Simulation summary

Crystal & Symmetry & measured & Functional & Result \\
\hline
half-Heusler HfCoBi & F-43m & - & PET-OMAD-S (machine-learned potential) & lowest optical phonon at the zone centre (negative if imaginary) 151.5 cm⁻¹; mean linear thermal expansion coefficient at 300 K 8.359 10⁻⁶/K; mean Grüneisen parameter at 300 K 1.576; heat capacity at constant pressure at 300 K 72.06 J/(mol K); entropy at 298.15 K 107.52 J/(mol K) \\
Ti2MoCu & Fm-3m & - & PBEsol & lowest optical phonon at the zone centre (negative if imaginary) 183.5 cm⁻¹; mean linear thermal expansion coefficient at 300 K 8.329 10⁻⁶/K; mean Grüneisen parameter at 300 K 1.559; heat capacity at constant pressure at 300 K 95.96 J/(mol K); entropy at 298.15 K 119.24 J/(mol K) \\
RuRhGa2 & P4/mmm & - & r2SCAN & lowest optical phonon at the zone centre (negative if imaginary) 97.91 cm⁻¹; mean linear thermal expansion coefficient at 300 K 10.49 10⁻⁶/K; thermal expansion coefficient across the c axis at 300 K 10.14 10⁻⁶/K; thermal expansion coefficient along the c axis at 300 K 11.20 10⁻⁶/K; mean Grüneisen parameter at 300 K 2.391; heat capacity at constant pressure at 300 K 97.00 J/(mol K) \\
IrSbTe & P213 & - & PBEsol & lowest optical phonon at the zone centre (negative if imaginary) 90.66 cm⁻¹; mean linear thermal expansion coefficient at 300 K 6.362 10⁻⁶/K; mean Grüneisen parameter at 300 K 1.486; heat capacity at constant pressure at 300 K 71.85 J/(mol K); entropy at 298.15 K 102.87 J/(mol K) \\
PbFCl-type lanthanum fluorosulfide (LaSF) & - & - & PBEsol & lowest optical phonon at the zone centre (negative if imaginary) 90.05 cm⁻¹; mean linear thermal expansion coefficient at 300 K 12.84 10⁻⁶/K; thermal expansion coefficient across the c axis at 300 K 12.89 10⁻⁶/K; thermal expansion coefficient along the c axis at 300 K 12.72 10⁻⁶/K; mean Grüneisen parameter at 300 K 1.893; heat capacity at constant pressure at 300 K 70.35 J/(mol K) \\
beryllium oxide (BeO) & Pm-3n & BeO (P63mc): linear thermal expansion coefficient 7.6 10⁻⁶/K (ceramic, 298 to 773 K, 97% dense), Grüneisen parameter 1.27; BeO (hexagonal, P63mc): heat capacity 25.8 J/(mol K) (ceramic, 99.5% pure), standard entropy 3.37 cal/(mol K) & r2SCAN & lowest optical phonon at the zone centre (negative if imaginary) 334.6 cm⁻¹; mean linear thermal expansion coefficient at 300 K 4.086 10⁻⁶/K; mean Grüneisen parameter at 300 K 0.815; heat capacity at constant pressure at 300 K 26.92 J/(mol K); entropy at 298.15 K 16.078 J/(mol K) \\
open-framework Si (Si24) & Cmcm & Si (Fd-3m): Grüneisen parameter 0.466 (295 K, from compiled thermal expansion), heat capacity 20 J/(mol K) (300 K), standard entropy 4.51 cal/(mol K) (298 K); Si (fcc, Fd-3m): linear thermal expansion coefficient 2.5 10⁻⁶/K (293 K) & PET-OMAD-S (machine-learned potential) & lowest optical phonon at the zone centre (negative if imaginary) 55.31 cm⁻¹; mean linear thermal expansion coefficient at 300 K 1.159 10⁻⁶/K; mean Grüneisen parameter at 300 K 0.173; heat capacity at constant pressure at 300 K 2.427 k_B per atom; entropy at 298.15 K 2.557 k_B per atom \\
Sc$_{2}$RuAl & Fm-3m & - & r2SCAN & lowest optical phonon at the zone centre (negative if imaginary) 131.6 cm⁻¹; mean linear thermal expansion coefficient at 300 K 9.222 10⁻⁶/K; mean Grüneisen parameter at 300 K 1.512; heat capacity at constant pressure at 300 K 93.88 J/(mol K); entropy at 298.15 K 118.52 J/(mol K) \\
NbMo2 & Fmmm & - & PBEsol & lowest optical phonon at the zone centre (negative if imaginary) 149.6 cm⁻¹; mean linear thermal expansion coefficient at 300 K 5.207 10⁻⁶/K; mean Grüneisen parameter at 300 K 1.584; heat capacity at constant pressure at 300 K 71.04 J/(mol K); entropy at 298.15 K 85.59 J/(mol K) \\
BaAg$_{2}$S$_{2}$ & P-3m1 & - & PET-OMAD-S (machine-learned potential) & lowest optical phonon at the zone centre (negative if imaginary) 54.27 cm⁻¹; mean linear thermal expansion coefficient at 300 K 22.34 10⁻⁶/K; thermal expansion coefficient across the c axis at 300 K 22.29 10⁻⁶/K; thermal expansion coefficient along the c axis at 300 K 22.43 10⁻⁶/K; mean Grüneisen parameter at 300 K 2.288; heat capacity at constant pressure at 300 K 125.20 J/(mol K) \\
ordered Ge$_{0.25}$Si$_{0.75}$ & Fmm2 & - & PET-OMAD-S (machine-learned potential) & lowest optical phonon at the zone centre (negative if imaginary) 115.4 cm⁻¹; mean linear thermal expansion coefficient at 300 K 3.722 10⁻⁶/K; mean Grüneisen parameter at 300 K 0.528; heat capacity at constant pressure at 300 K 21.01 J/(mol K); entropy at 298.15 K 24.02 J/(mol K) \\
ScYN$_{2}$ & Pmmm & - & PBEsol & lowest optical phonon at the zone centre (negative if imaginary) 124.3 cm⁻¹; mean linear thermal expansion coefficient at 300 K 9.335 10⁻⁶/K; mean Grüneisen parameter at 300 K 2.019; heat capacity at constant pressure at 300 K 81.60 J/(mol K); entropy at 298.15 K 76.28 J/(mol K) \\
TaB2 & R-3m & TaB2 (P6/mmm): linear thermal expansion coefficient 8.2 10⁻⁶/K, linear thermal expansion coefficient 5.85 10⁻⁶/K (polycrystal, in the basal plane, 298 to 1023 K, high-temperature X-ray diffraction), linear thermal expansion coefficient 7.14 10⁻⁶/K (along c, 300 to 1000 K, X-ray diffraction), heat capacity 48.12 J/(mol K) (298.15 K) & PBEsol & lowest optical phonon at the zone centre (negative if imaginary) 340.0 cm⁻¹; mean linear thermal expansion coefficient at 300 K 4.353 10⁻⁶/K; thermal expansion coefficient across the c axis at 300 K 4.441 10⁻⁶/K; thermal expansion coefficient along the c axis at 300 K 4.175 10⁻⁶/K; mean Grüneisen parameter at 300 K 1.210; heat capacity at constant pressure at 300 K 53.04 J/(mol K) \\
Ba$_{2}$OTe & P4/nmm & - & r2SCAN & lowest optical phonon at the zone centre (negative if imaginary) 36.53 cm⁻¹; mean linear thermal expansion coefficient at 300 K 14.40 10⁻⁶/K; thermal expansion coefficient across the c axis at 300 K 16.02 10⁻⁶/K; thermal expansion coefficient along the c axis at 300 K 11.17 10⁻⁶/K; mean Grüneisen parameter at 300 K 1.353; heat capacity at constant pressure at 300 K 96.80 J/(mol K) \\
W$_{3}$Ga & Pm-3n & - & r2SCAN & lowest optical phonon at the zone centre (negative if imaginary) 112.4 cm⁻¹; mean linear thermal expansion coefficient at 300 K 5.883 10⁻⁶/K; mean Grüneisen parameter at 300 K 1.889; heat capacity at constant pressure at 300 K 96.20 J/(mol K); entropy at 298.15 K 131.60 J/(mol K) \\
Ba2CaSeO6 & Fm-3m & - & PET-OMAD-S (machine-learned potential) & lowest optical phonon at the zone centre (negative if imaginary) 112.3 cm⁻¹; mean linear thermal expansion coefficient at 300 K 11.30 10⁻⁶/K; mean Grüneisen parameter at 300 K 1.641; heat capacity at constant pressure at 300 K 203.4 J/(mol K); entropy at 298.15 K 222.4 J/(mol K) \\
elpasolite Cs$_{2}$KAlF$_{6}$ & - & - & PET-OMAD-S (machine-learned potential) & lowest optical phonon at the zone centre (negative if imaginary) 67.28 cm⁻¹; mean linear thermal expansion coefficient at 300 K 28.07 10⁻⁶/K; mean Grüneisen parameter at 300 K 1.581; heat capacity at constant pressure at 300 K 227.1 J/(mol K); entropy at 298.15 K 312.8 J/(mol K) \\
GaAl$_{2}$SbAs$_{2}$ & Imm2 & - & r2SCAN & lowest optical phonon at the zone centre (negative if imaginary) 77.64 cm⁻¹; mean linear thermal expansion coefficient at 300 K 5.063 10⁻⁶/K; mean Grüneisen parameter at 300 K 0.680; heat capacity at constant pressure at 300 K 136.20 J/(mol K); entropy at 298.15 K 181.98 J/(mol K) \\
CdAlSbSe & R3m & - & r2SCAN & lowest optical phonon at the zone centre (negative if imaginary) 44.33 cm⁻¹; mean linear thermal expansion coefficient at 300 K 6.136 10⁻⁶/K; thermal expansion coefficient across the c axis at 300 K 6.004 10⁻⁶/K; thermal expansion coefficient along the c axis at 300 K 6.399 10⁻⁶/K; mean Grüneisen parameter at 300 K 0.730; heat capacity at constant pressure at 300 K 93.76 J/(mol K) \\
La6Ga2NO & Fm-3m & - & r2SCAN & lowest optical phonon at the zone centre (negative if imaginary) 29.41 cm⁻¹; mean linear thermal expansion coefficient at 300 K 9.507 10⁻⁶/K; mean Grüneisen parameter at 300 K 1.312; heat capacity at constant pressure at 300 K 242.1 J/(mol K); entropy at 298.15 K 410.8 J/(mol K) \\
Sr$_{2}$BiI & R-3m & - & PBEsol & lowest optical phonon at the zone centre (negative if imaginary) 49.41 cm⁻¹; mean linear thermal expansion coefficient at 300 K 25.00 10⁻⁶/K; mean Grüneisen parameter at 300 K 1.620; heat capacity at constant pressure at 300 K 101.96 J/(mol K); entropy at 298.15 K 206.68 J/(mol K) \\
InAl2P2As & Cm & - & r2SCAN & lowest optical phonon at the zone centre (negative if imaginary) 84.99 cm⁻¹; mean linear thermal expansion coefficient at 300 K 3.811 10⁻⁶/K; mean Grüneisen parameter at 300 K 0.572; heat capacity at constant pressure at 300 K 130.08 J/(mol K); entropy at 298.15 K 158.16 J/(mol K) \\
Ba2MgAl2As4 & C2/m & - & PET-OMAD-S (machine-learned potential) & lowest optical phonon at the zone centre (negative if imaginary) 55.57 cm⁻¹; mean linear thermal expansion coefficient at 300 K 16.36 10⁻⁶/K; mean Grüneisen parameter at 300 K 1.376; heat capacity at constant pressure at 300 K 216.00 J/(mol K); entropy at 298.15 K 333.90 J/(mol K) \\
MgBeSe$_{2}$ & I-42d & - & r2SCAN & lowest optical phonon at the zone centre (negative if imaginary) 100.4 cm⁻¹; mean linear thermal expansion coefficient at 300 K 6.555 10⁻⁶/K; mean Grüneisen parameter at 300 K 0.738; heat capacity at constant pressure at 300 K 86.80 J/(mol K); entropy at 298.15 K 108.20 J/(mol K) \\